[PET-OMAD-S (machine-learned potential)] gallium aluminum arsenide (Ga3AlAs4) [I-42m]: mean lattice thermal conductivity at 300 K = 25.15 W/(m K), lattice thermal conductivity across the c axis at 300 K = 25.69 W/(m K), lattice thermal conductivity along the c axis at 300 K = 24.07 W/(m K), mean lattice thermal conductivity at 300 K with a single isotope of each element = 25.46 W/(m K)
[PET-OMat-S+D3(BJ) (machine-learned potential)] wurtzite magnesium selenide [P6_3mc], (0001)-plane biaxial strain: +2%: mean lattice thermal conductivity at 300 K = 17.48 W/(m K), lattice thermal conductivity across the c axis at 300 K = 16.82 W/(m K), lattice thermal conductivity along the c axis at 300 K = 18.79 W/(m K), mean lattice thermal conductivity at 300 K with a single isotope of each element = 18.76 W/(m K)
[PET-OMat-S+D3(BJ) (machine-learned potential)] delafossite CuGaO2 [R-3m], +2.4% uniaxial strain along [0001]: mean lattice thermal conductivity at 300 K = 21.81 W/(m K), lattice thermal conductivity across the c axis at 300 K = 16.36 W/(m K), lattice thermal conductivity along the c axis at 300 K = 32.70 W/(m K), mean lattice thermal conductivity at 300 K with a single isotope of each element = 22.14 W/(m K)
[DFT (PBEsol)] silicon diselenide (SiSe2) [I-42d] (remark: doubtful): mean lattice thermal conductivity at 300 K = 4.673 W/(m K), lattice thermal conductivity across the c axis at 300 K = 4.354 W/(m K), lattice thermal conductivity along the c axis at 300 K = 5.312 W/(m K), mean lattice thermal conductivity at 300 K with a single isotope of each element = 4.869 W/(m K)
[PET-OMat-S (machine-learned potential)] B2AsSb [P-4m2], at a pressure of 12 GPa: mean lattice thermal conductivity at 300 K = 326.1 W/(m K), lattice thermal conductivity across the c axis at 300 K = 365.5 W/(m K), lattice thermal conductivity along the c axis at 300 K = 247.3 W/(m K), mean lattice thermal conductivity at 300 K with a single isotope of each element = 397.0 W/(m K)
[PET-OMat-S (machine-learned potential)] delafossite copper aluminum oxide [R-3m], (0001)-plane biaxial strain: -1%: mean lattice thermal conductivity at 300 K = 56.45 W/(m K), lattice thermal conductivity across the c axis at 300 K = 50.25 W/(m K), lattice thermal conductivity along the c axis at 300 K = 68.86 W/(m K), mean lattice thermal conductivity at 300 K with a single isotope of each element = 57.21 W/(m K) [expt.: unstrained CuAlO2 (delafossite, R-3m): thermal conductivity 3.5 W/(m K) (298 K, bulk material)]
[PET-MAD-S 1.6 (machine-learned potential)] α-lithium aluminate [R-3m]: mean lattice thermal conductivity at 300 K = 24.82 W/(m K), lattice thermal conductivity across the c axis at 300 K = 31.63 W/(m K), lattice thermal conductivity along the c axis at 300 K = 11.21 W/(m K), mean lattice thermal conductivity at 300 K with a single isotope of each element = 25.96 W/(m K) [expt.: LiAlO2 (P41212): thermal conductivity 13.5 W/(m K) (300 K, experimental value quoted from Ortiz et al.)]
[PET-OMat-S (machine-learned potential)] carbon (C) [Fd-3m], at a pressure of 16 GPa: mean lattice thermal conductivity at 300 K = 2583 W/(m K), mean lattice thermal conductivity at 300 K with a single isotope of each element = 3578 W/(m K) [expt.: C (diamond, Fd-3m) at ambient pressure: thermal conductivity 2000 W/(m K) (type I)]
[PET-MAD-S 1.6 (machine-learned potential)] zinc blende magnesium telluride: mean lattice thermal conductivity at 300 K = 17.04 W/(m K), mean lattice thermal conductivity at 300 K with a single isotope of each element = 17.91 W/(m K)
[PET-MAD-S 1.6 (machine-learned potential)] wurtzite zinc oxide, (0001)-plane biaxial strain: +1.2%: mean lattice thermal conductivity at 300 K = 53.09 W/(m K), lattice thermal conductivity across the c axis at 300 K = 49.83 W/(m K), lattice thermal conductivity along the c axis at 300 K = 59.60 W/(m K), mean lattice thermal conductivity at 300 K with a single isotope of each element = 59.06 W/(m K) [expt.: unstrained ZnO (P63mc): thermal conductivity 54 W/(m K) (single crystal, along c, 300 K); unstrained ZnO (wurtzite, P63mc): thermal conductivity 60 W/(m K) (300 K), thermal conductivity 60 W/(m K) (in the basal plane)]
[PET-OMat-S (machine-learned potential)] perovskite potassium magnesium fluoride [Pm-3m]: mean lattice thermal conductivity at 300 K = 5.954 W/(m K), mean lattice thermal conductivity at 300 K with a single isotope of each element = 6.004 W/(m K) [expt.: thermal conductivity 10 W/(m K) (295 K)]
[DFT (PBEsol)] zinc blende beryllium sulfide: mean lattice thermal conductivity at 300 K = 185.6 W/(m K), mean lattice thermal conductivity at 300 K with a single isotope of each element = 206.3 W/(m K)
[PET-OMat-S (machine-learned potential)] scandium gallium nitride (ScGaN2) [P3m1]: mean lattice thermal conductivity at 300 K = 43.46 W/(m K), lattice thermal conductivity across the c axis at 300 K = 48.17 W/(m K), lattice thermal conductivity along the c axis at 300 K = 34.05 W/(m K), mean lattice thermal conductivity at 300 K with a single isotope of each element = 44.71 W/(m K)
[PET-OMat-S (machine-learned potential)] half-Heusler ZrCoBi: mean lattice thermal conductivity at 300 K = 15.96 W/(m K), mean lattice thermal conductivity at 300 K with a single isotope of each element = 16.30 W/(m K) [expt.: thermal conductivity 9 W/(m K) (polycrystal, 295 K, less the electrons' part)]
[PET-OMat-S+D3(BJ) (machine-learned potential)] TiPdGe [F-43m], at 5 GPa: mean lattice thermal conductivity at 300 K = 30.89 W/(m K), mean lattice thermal conductivity at 300 K with a single isotope of each element = 32.96 W/(m K)
[DFT (PBEsol)] BeTe [F-43m], at 2 GPa: mean lattice thermal conductivity at 300 K = 95.27 W/(m K), mean lattice thermal conductivity at 300 K with a single isotope of each element = 187.3 W/(m K)